First-principles data

formula	symmetry	case	method	remark	result	experiment
Sr6Sc2Al4O15	C2, no. 5	(100) surface plane, terminated by O over SrScO and Al, from the bulk band edges	HSE06 hybrid DFT	-	surface ionization potential (IP) 5.68 eV	-
RhPt2Zn8	Immm, no. 71	-	r2SCAN meta-GGA	-	ε1 at 633 nm -4.4; imaginary part of the dielectric function at 633 nm 16	-
InAl3(BO3)4	R32, no. 155	positive charge carriers (holes)	r²SCAN+SOC	The holes are so heavy that they may hop rather than move in bands, which the calculation assumes	max. power factor/τ (T = 300 K) 12 ×10¹⁰ W/(m K² s); max. power factor/τ (T = 600 K) 10 ×10¹⁰ W/(m K² s); max. power factor/τ (T = 900 K) 12 ×10¹⁰ W/(m K² s)	-
silicon(IV) oxide	Ibam, no. 72	-1.2% (010) biaxial strain	HISS	-	computed Eg (direct) 8.924 eV	unstrained SiO2 (P42/mnm): optical gap 8.75 eV (single crystal, 290 K, optical absorption threshold)
delafossite copper indium oxide	-	In self-interstitial (In_{i})	HSE06 hybrid DFT	further charges may be stable	(2+/1+) CTL above the VBM 0.33 eV; (2+/1+) CTL below the CBM 1.36 eV	-
Cu3SnF8	C222, no. 21	(110) surface plane, terminated by a half layer of Cu over F	r2SCAN meta-GGA	-	vertical relaxation of surface copper (negative towards the centre of the slab) -1.08 Å	-
tugtupite (Na4BeAlSi4O12Cl)	-	calculated at 300 K	r2SCAN meta-GGA	-	third-order anharmonic force in classically sampled thermal configurations as a percent of the harmonic force 15; percentage contribution of four-phonon processes to the scattering of heat-carrying phonons 15; coherences' conductivity κC as a percentage of total lattice thermal conductivity 14	-
ScGaAl2O6	C2/c	-	r2SCAN meta-GGA	-	1D u_rms(Sc) at 0 K 0.041 Å; 1D u_rms(Ga) at 0 K 0.037 Å; 1D u_rms(Al) at 0 K 0.042 Å; 1D u_rms(O) at 0 K 0.052 Å	-